r²SCAN+D3(BJ) run on C26H12Cl4GaSe14 (P2_1/m, No. 11) (remark: doubtful: the average over energy may be far from the value at the Fermi level itself, and can even change the other way) finished: density of states within about 0.4 eV of the Fermi level = 0.053 states/eV per atom
DFT-r2SCAN run on MoGe2 (molybdenum digermanide) (P6_222, No. 180) finished: shear modulus = 117 GPa, Young's modulus = 288 GPa
r²SCAN+rVV10 run on YSi (I41/amd) (remark: the magnetic order is undecided) finished: largest atomic moment = 0.09 μB, magnetisation = 0.06 T, size of the spin polarisation at Fermi level = 23 %
DFT-r2SCAN run on Sc2HfZr (Pmm2) finished: plasma frequency = 3.05 eV, rms Fermi velocity = 2.56 ×10⁵ m/s, resistivity times mean free path = 14.5 ×10⁻¹⁶ Ω m², lowest plasma frequency = 2.59 eV, highest plasma frequency = 3.69 eV, resistivity times mean free path along best axis = 10.3 ×10⁻¹⁶ Ω m²
DFT-HSE06 run on Ga2B6N5P3 (P3m1, No. 156) finished: formation energy = -0.30 eV/atom
r²SCAN+rVV10 run on La4Bi2N (I4/mmm, No. 139) finished: colour CIELAB (L*) = 65, colour CIELAB (a*) = -2, colour CIELAB (b*) = 1, colour CIELAB (C*) = 3
r²SCAN+rVV10 run on Cs3TmY2S6 (C2/m) (remark: 4f levels left out) finished: energy above hull = 3 meV/atom, density = 4.58 g/cm³
DFT-r2SCAN run on Ga0.923B0.077P (F-43m), random alloy finished: volume = 19.5 Å³/atom
DFT-r2SCAN run on Ca6Pt2In (Immm, No. 71) finished: states at Fermi level with spin-orbit coupling = 0.61 per eV per atom
r²SCAN+rVV10 run on (10-11) BiAlTeO6 surface (P312, No. 149) (remark: may be polar) finished: surface energy = 1.36 J/m2
DFT-r2SCAN run on Hf2V3Si4 (P2_1/c, No. 14) finished: elastic constant (C46) = -2.6 GPa
DFT-HSE06 run on baddeleyite-type hafnia, In–Lu complex (In_{Hf}–Lu_{Hf}) (remark: the host may rearrange around In_Hf–Lu_Hf(0); shallow levels aren't counted) finished: highest stable charge = 0 e
DFT-HSE06 run on KVO3 (potassium metavanadate) (Pbcm, No. 57) finished: calculated band gap = 4.66 eV; vs experiment: band gap = 3.1 eV (powder, 295 K, diffuse reflectance)
r²SCAN with HSE06 band edges run on La2WO6 (Pmn21), N on O's site, site 2a at 0 0.45 0.54, in the growth that favours it most finished: formation energy with Fermi level at valence band top (charge +3) = -2.48 eV, formation energy with Fermi level at valence band top (charge +2) = -1.53 eV, formation energy with Fermi level at valence band top (charge -1) = 3.90 eV
HSE06+SOC run on LaTa3O9 (P21/m), holes finished: Seebeck coefficient at 300 K (doping 1e+18 per cm³) = 746 μV/K, Seebeck coefficient at 300 K (doping 1e+19 per cm³) = 548 μV/K, Seebeck coefficient at 300 K (doping 1e+20 per cm³) = 350 μV/K, Seebeck coefficient at 300 K (doping 1e+21 per cm³) = 154 μV/K
DFT-r2SCAN run on Sc3Co2In3 (Immm, No. 71) finished: bulk modulus = 82 GPa
r²SCAN+rVV10 run on TaTe2Br6 (P-1) finished: elastic constant (C44) = 10.5 GPa, elastic constant (C55) = 9.0 GPa, elastic constant (C66) = 5.8 GPa, elastic constant (C14) = 1.4 GPa, elastic constant (C15) = -2.8 GPa, elastic constant (C16) = -1.6 GPa
r²SCAN+rVV10 run on Cu2Mo(NH3)4(CN)8 (Fdd2, No. 43) finished: net magnetic moment = 0.06 μB/atom
DFT-r2SCAN run on Na2ErPuO6 (R-3, No. 148) finished: mean electron effective mass = 7.60 m_e
r²SCAN shifted to the HSE06 gap run on SrDyF5 (C2/c) finished: refractive index at 589 nm (at 40° from a) = 1.52, refractive index at 589 nm (at 43° from c) = 1.54, refractive index at 589 nm (along b) = 1.54
DFT-r2SCAN run on Hf5Ru6Zn (Immm, No. 71) finished: permittivity at 633 nm (ε1) = 10, permittivity at 633 nm (ε2) = 20
HISS run on NiSn (P6_3/mmc, No. 194) (remark: without LO-TO splitting) finished: highest zone-center phonon frequency = 273 cm-1
DFT-r2SCAN run on Ca3Au2Ga7 (R-3m, No. 166) finished: elastic constant (C11) = 112 GPa, elastic constant (C12) = 40.7 GPa, elastic constant (C13) = 45.9 GPa, elastic constant (C33) = 133 GPa, elastic constant (C44) = 32.7 GPa, elastic constant (C14) = -6.3 GPa
DFT-r2SCAN run on TbPdTl (P-62m, No. 189) finished: absorption of a small sphere in water (400 to 700 nm) = 15 μm²/μm³, absorption of a small sphere in water (700 to 1350 nm) = 6.0 μm²/μm³